{"compound": "(100)-oriented monoclinic CuNiCo surface", "space_group": "C2/m, no. 12", "system": "6.1 Å film", "method": "GGA-PBE", "density of states within about 0.2 eV of the Fermi level [states/eV per atom]": 1.395, "spin polarisation near the Fermi level [%]": -76.24, "largest spin moment on one atom [μB]": 1.747}
{"compound": "orthorhombic BeLi4O3", "space_group": "C2221, no. 20", "method": "r²SCAN", "density [g/cm³]": 2.29, "energy above competing phases [meV/atom]": 146, "cohesive energy [eV/atom]": 4.41}
{"compound": "hexagonal Na2ZrO6", "space_group": "P-62m, no. 189", "method": "r²SCAN", "formation energy [eV/atom]": -1.5}
{"compound": "AlB2P2As", "space_group": "I-4m2", "system": "+1% uniaxial strain along [001]", "method": "GGA-PBEsol", "mean transverse strain [%]": -0.252}
{"compound": "cubic cadmium telluride", "method": "HSE", "theoretical band gap [eV]": 1.3, "measured": "band gap 1.5 eV (sphalerite, at Γ)"}
{"compound": "tetragonal ordered Ga0.5Al0.5P", "space_group": "P-4m2, no. 115", "system": "+2% biaxial strain in the (001) plane, other dimensions held", "method": "r²SCAN", "hole mass (harmonic mean over directions) [m_e]": 0.303, "energy relative to the unstrained cell [meV/atom]": 9.662, "mean in-plane stress, positive in tension [GPa]": 3.753}
{"compound": "orthorhombic NbTiB4", "space_group": "Immm, no. 71", "method": "r²SCAN", "highest vibration at Γ, without the longitudinal shift [cm⁻¹]": 867, "lowest optical vibration [cm⁻¹]": 250, "root-mean-square frequency of the vibrations [cm⁻¹]": 552}
{"compound": "tetragonal HgK2O2", "space_group": "I4/mmm, no. 139", "method": "r2SCAN+rVV10", "volume [Å³/atom]": 21, "measured": "volume 21.47 Å³/atom (diffraction)"}